DFT results

When Zr₃GeO₈ (I4̄2m, #121) is calculated with HSE06, the computed band gap is 5.7 eV.

We ran r2SCAN on Ga₃AuNb₂ (P6₃/mmc, #194) and found that its N_4d(EF) of Nb in states/(eV·Nb atom) is 0.52, its N_5d(EF) of Au in states/(eV·Au atom) is 0.067, its N_4s(EF) of Ga in states/(eV·Ga atom) is 0.004 and its N_4p(EF) of Ga in states/(eV·Ga atom) is 0.072.

We ran r²SCAN+U+rVV10 shifted to the HSE06 gap on TiIn₂CsCl₆ (C2/m, #12) and found that its refractive index in the long-wavelength limit is 1.89, its ε_inf is 3.57, its real refractive index (589 nm) is 1.95, its long-wavelength birefringence is 0.039, its birefringence at a wavelength of 589 nm is 0.049 and its threshold energy for direct absorption of 1 per micrometer is 3.43 eV.

We ran WC on CaZnGe (P63/mmc) and found that its c33 is 63.71 GPa, its c44 is 45.98 GPa, its Poisson's ratio (Hill) is 0.197, its polycrystalline longitudinal sound velocity is 5.089 km/s, its aggregate shear-wave velocity VS is 3.126 km/s and its elastic-constant Debye temperature TD is 372.7 K.

We ran r2SCAN on Sn₂Ca₃O₇ (Cmmm, #65) and found that its E_form is -2.3 eV per atom.

We ran r2SCAN on Au₃AgCs₄ (Pmm2, #25) and found that its bulk resistivity times mean free path along the axis where the product is largest is 907 ×10⁻¹⁶ Ω m².

We ran HSE06 on Mo₃W₄Nb₂ (P3̄m1, #164) (remark: doubtful: it includes the strain energy of another functional's geometry) and found that its E_form is 0.0 eV per atom.

We ran r2SCAN on a (101)-oriented Ga₃CuAs₂Te₂ surface (C2, #5) and found that its surface formation energy is 0.5 J/m^2.

In the lab, LiNbO3 (ferroelectric, R3c) shows an optical gap of 3.78 eV (direct, optical absorption). When ilmenite lithium niobate is calculated with M06-SX, the computed band gap is 6.2 eV.

We ran r2SCAN on Hf4Co2In4Sn (P2/m) and found that its magnetic transition temperature from mean-field theory (MFT) is 434 K.

We ran r2SCAN on AlNa₂KH₆ (R3, #146) and found that its modulus of the aluminum nuclear quadrupole coupling e²Qq/h is 0.071 MHz and its max. NQR freq. (Al) is 0.021 MHz.

When ZnGdKSe₃ (Cmcm, #63) is calculated with r²SCAN+rVV10, the ΔE to next VB (same spin) is 0.00 eV.

Experiment gives YOF (R-3m) a band gap of 7.2 eV (powder). We ran r2SCAN on cubic yttrium oxyfluoride (F4̄3m, #216) and found that its r²SCAN bandgap excluding SOC is 6.31 eV.

When glassy Si₀.₈₁₄N₀.₁₈₆:H (30 at.% H, density 2.088 g/cm³) is calculated with r²SCAN+rVV10 (remark: a learned potential made the glass), the hydrostatic pressure is 1.1 GPa.

When glassy Si₂₉.₉Ca₁₀O₄₀.₉N₁₉.₂ is calculated with r2SCAN (remark: a learned potential made the glass), the low-frequency dielectric constant is 8.050.

When a (110)-oriented ZnTi₂Ge₃ surface (Amm2, #38) (7.7 Å film) is calculated with HSE06 (remark: doubtful: it includes the strain energy of another functional's geometry), the surface formation energy is 1.3 J/m^2.